Simulation summary

LiI (Fm-3m, cubic) by MACE-MPA-0 (machine-learned potential) (remark: without LO-TO splitting) → top zone-centre optical mode 88 cm^-1 [lab value: LiI (Fm-3m): highest zone-centre phonon = 144 cm⁻¹ (film, far-infrared transmission)]
ZrBr4 (Cmmm) by r²SCAN+rVV10 (remark: without LO-TO splitting) → top zone-centre optical mode 280 cm^-1